* Ni2AgAuSe8 [C2/m]: optPBE-vdW (remark: doubtful: it includes the strain energy of another functional's geometry) E_form -0.12 eV per atom
* TeSe2 [C2/m, monoclinic]: r2SCAN+rVV10 E_form 0.01 eV per atom
* Tl2Ga2SeS3 [C2/c]: DFT (r2SCAN) E_form -0.75 eV per atom
* AcNbON2 [P4mm]: DFT (r2SCAN) E_form -2.05 eV per atom
* Ba2GeO4 [Pnma, orthorhombic]: DFT (r2SCAN) E_form -2.65 eV per atom
* tetragonal Ta5Si3: HSE06+D3 E_form -0.84 eV per atom [measured: formation enthalpy = -334.9 kJ/mol]
* calcium technetium chloride (CaTcCl6) [C2/m, monoclinic]: r2SCAN+rVV10 E_form -1.65 eV per atom
* calcium magnesium oxide (CaMg3O4) [Pm-3m, cubic]: DFT (r2SCAN) E_form -2.88 eV per atom
* EuO [Fm-3m]: r2SCAN+D3 E_form -3.10 eV per atom [measured: formation enthalpy = -592 kJ/mol (298 K)]
* Rb16K7NaRh8Cl48 [P-3m1, trigonal]: HSEsol E_form -1.66 eV per atom
* Ti-Ni-Al compound Ti6NiAl [Pm-3, cubic]: DFT-PBEsol E_form -0.22 eV per atom
* sodium mercury iodide (Na4HgI4) [I4/m, tetragonal]: r2SCAN+rVV10 E_form -1.21 eV per atom
* LiNbO3-type ZnTiO3 [R3c, rhombohedral]: hybrid DFT (HSE06) E_form -2.54 eV per atom [measured: ZnTiO3 (R-3): formation enthalpy = -309.1 kcal/mol (298 K)]
* LuCrPoO6 [P-31c, trigonal]: DFT (r2SCAN) E_form -2.10 eV per atom
* ordered TiIn0.5Al0.5 [P4/mmm, tetragonal]: AM05 E_form -0.32 eV per atom
* Mo-Rh-Pt compound Mo3RhPt2 [P4/mmm, tetragonal]: PBEsol+SOC (remark: doubtful: it includes the strain energy of another functional's geometry) E_form -0.26 eV per atom
* calcite CaCO3: optB86b-vdW E_form -2.42 eV per atom [measured: formation enthalpy = -1206.9 kJ/mol, or -2.5017 eV/atom (limestone (calcite), 298.15 K)]
* Sr2Au4ZnAl3 [P-4m2]: DFT (r2SCAN) E_form -0.65 eV per atom
* Ho-Fe-Co compound HoFeCo [Imma, orthorhombic]: r2SCAN+rVV10 E_form -0.13 eV per atom
* Co2Te3O8 [C2/c, monoclinic]: r2SCAN+U E_form -1.26 eV per atom [measured: formation enthalpy = -1514 kJ/mol (powder, 298.15 K, acid-solution calorimetry in 5 N HCl)]
* rubidium gold oxide (Rb6Au3O) [R-3, rhombohedral]: DFT (r2SCAN) E_form -0.47 eV per atom
* PbH2F6 [C2/c]: r2SCAN+rVV10 E_form -1.87 eV per atom
* RbDy(CO3)2 [C2/c]: DFT (r2SCAN) E_form -2.33 eV per atom
* BeAl2CSe2 [I-4m2]: DFT (r2SCAN) E_form -0.64 eV per atom
* calcium aluminum arsenide (CaAlAs) [I4/mmm, tetragonal]: DFT-PBEsol E_form -0.65 eV per atom
* bismuth vanadium oxide (BiVO4) [C2221, orthorhombic]: DFT (r2SCAN) E_form -2.08 eV per atom
* NaCdZr2F11 [C2/m]: DFT (r2SCAN) E_form -3.61 eV per atom
* MgSb2S4 [R-3m, rhombohedral]: r2SCAN+rVV10 E_form -0.64 eV per atom
* wurtzite-derived Zn2PN3: DFT (r2SCAN) E_form -0.54 eV per atom
* titanium antimonide (Ti2Sb) [Pnma, orthorhombic]: DFT (r2SCAN) E_form -0.52 eV per atom
* Sr-Au-Bi compound SrAuBi [P-6m2, hexagonal]: hybrid DFT (HSE06) (remark: doubtful: it includes the strain energy of another functional's geometry) E_form -0.77 eV per atom
* half-Heusler LaPdBi: HSE06, corrected for spin-orbit coupling E_form -1.19 eV per atom